Within DFT-r2SCAN, intermetallic Sr2PdAu4Ga3 (space group No. 115) is found to have a mean Bader charge (Sr) of 1.45 e, a mean Bader charge (Pd) of -0.36 e, a mean Bader charge (Au) of -0.92 e and a mean Bader charge (Ga) of 0.38 e.

francium copper plutonium sulfide (FrCuPuS3) (space group No. 63) was studied in r²SCAN+rVV10, where its electron effective mass equals 7.50 m_e.

Ge3La2Pd4Sb (space group No. 115) was studied in DFT-r2SCAN (remark: metallic, and in good metals electrons carry most of the heat), where its bulk over shear modulus equals 3.82, its longitudinal sound speed equals 4.18 km/s, its transverse sound speed equals 1.84 km/s, its mean sound speed equals 2.08 km/s, its Debye temperature equals 226 K and its minimum lattice thermal conductivity equals 0.59 W/(m K).

C7H5NO3S (space group No. 14) was studied in r²SCAN+rVV10, where its field gradient Vzz (N) equals -7.93 ×10²¹ V/m², its field gradient's asymmetry (N) equals 0.44, its quadrupole coupling size (N) equals 3.92 MHz, its highest NQR line (N) equals 3.37 MHz, its field gradient Vzz (S) equals 6.05 ×10²¹ V/m² and its field gradient's asymmetry (S) equals 0.14.

alpha-cristobalite silica was studied in DFT (LDA), where its formation energy equals -3.14 eV/atom. Experiment gives SiO2 (P41212) a formation enthalpy of -908.3 kJ/mol (298 K).

Y3MgN (space group R-3c) was studied in DFT-r2SCAN, where its mean Bader basin volume (Y) equals 21.1 Å³, its mean Bader basin volume (Mg) equals 35.6 Å³ and its mean Bader basin volume (N) equals 16.9 Å³.

BaO8P2W (space group No. 12) was studied in r²SCAN+U, where its energy above hull equals 0.0 meV/atom and its density equals 4.97 g/cm³.

lanthanum copper indium germanide (La2Cu4InGe3) (space group No. 115) was studied in DFT-r2SCAN, where its absorption of a small sphere in water (400 to 700 nm) equals 16 μm²/μm³ and its absorption of a small sphere in water (700 to 1350 nm) equals 7.7 μm²/μm³.

Bi2O2Se3Sr2 (space group No. 12) was studied in r²SCAN + SOC (remark: The undoped crystal's own electrons and holes change the coefficient by 10 μV/K or more up to 10¹⁸ per cm³ at 900 K, and the second set's often at heavier doping and lower temperature too. Those values hang on the gap, and on giving electrons and holes the same relaxation time. r2SCAN usually makes a gap too narrow. HSE06 gives these bands a gap of 1.24 eV), where its undoped Seebeck coefficient with scattering by density of states (600 K) equals 630 μV/K and its undoped Seebeck coefficient with scattering by density of states (900 K) equals 389 μV/K.

Within r²SCAN+D4, gallium sulfide (GaS2) (space group No. 2) is found to have a density of 3.31 g/cm³ and an energy above competing phases of 120 meV/atom.

A C-on-O substitution in AlO3Si (space group No. 162) was studied in DFT-HSE06, where its transition level above valence band (+2/+1) equals 0.79 eV, its transition level below conduction band (+2/+1) equals 6.02 eV, its transition level above valence band (+1/0) equals 1.62 eV, its transition level below conduction band (+1/0) equals 5.19 eV, its transition level above valence band (0/-1) equals 2.50 eV and its transition level below conduction band (0/-1) equals 4.32 eV.

Within DFT-r2SCAN, copper zinc indium sulfide (Cu2ZnInS4) (space group No. 121) is found to have a mean Bader basin volume (Cu) of 13.6 Å³, a mean Bader basin volume (Zn) of 13.1 Å³, a mean Bader basin volume (In) of 18.3 Å³ and a mean Bader basin volume (S) of 24.9 Å³.